Simulation summary

formula & space group & system & theory & remark & result & expt. \\
\hline
Ti₄PbSiN₂ & P2/m, No. 10 & - & r2SCAN & - & frequency of the lowest Γ-point optical mode (negative values denote imaginary frequencies) -37.77 cm^-1 & - \\
Y₄FeRuCo₂ & Pm, No. 6 & +1.5% biaxial strain in the (010) plane & PBEsol+DMFT & - & max. long-lived d moment (PM state) 0.967 μB; maximum equal-time d-shell moment 2.007 μB; quasiparticle mass enhancement 1.702 & - \\
YCoC & P4₂/mmc, No. 131 & (001) slab, top layer a half-occupied layer of Y, then CoC & r2SCAN & - & surface energy 2.2 J/m2 & - \\
Ca₂CdZnZr₂Ti₂O₁₂ & P4₂, No. 77 & - & r2SCAN & - & E_f -3.1 eV per atom & - \\
V₂STe₃ & P3̄m1, No. 164 & - & r2SCAN+rVV10 & - & frequency of the lowest Γ-point optical mode (negative values denote imaginary frequencies) 11.49 cm^-1 & - \\
zinc-blende indium nitride & - & - & HSE06 & - & calculated band gap 0.5 eV & band gap = 0.61 eV (zincblende, direct) \\
RbV3O8 & P21/m & - & r2SCAN & - & max. principal κL (300 K, BTE, r2SCAN) 2.03 W/mK & - \\
YFe₃Ge₂ & P6₃/mmc, No. 194 & - & r2SCAN & - & unscreened Drude plasma energy 3.82 eV; minimum Drude plasma frequency over polarization directions 2.16 eV; lowest plasmon energy 16.38 eV; plasmonic figure of merit −ε′/ε″ at 633 nm 0.27; solar absorptivity of the opaque material 43 %; VLT (10 nm film) 31 % & - \\
copper molybdate-III & P1̄, No. 2 & - & PBEsol & not the ground state & V/N 11 A^3/atom & volume = 11.13 Å³/atom (diffraction) \\
Al₂AsSb & Pmn2₁, No. 31 & - & r2SCAN & - & E_f -0.4 eV per atom & - \\
hexagonal perovskite Ba₃MgSb₂O₉ & - & Sb vacancy (V_Sb) & r2SCAN with HSE06 band edges & - & E_ZPL (hole capture, initial charge -2) 2.57 eV; E_rel (h⁺ capture at q = -2) 1.62 eV; average phonon energy for hole capture in charge state -2 27 meV; lower-bound Huang-Rhys factor for capture of a hole by the defect with charge -2 59.3; classical NMP hole-capture barrier (initial charge state -2) 0.14 eV; PL peak position for radiative hole capture by the -2 charge state 0.95 eV & - \\
YMnF₅ & C2/c, No. 15 & - & r2SCAN+U & - & Pugh's ductility index (B/G) 2.89; longitudinal elastic wave velocity (vl) 5.92 km/s; transverse elastic wave velocity vt 2.88 km/s; average acoustic velocity 3.23 km/s; ΘD 386 K; minimum lattice thermal conductivity 1.0 W/mK & - \\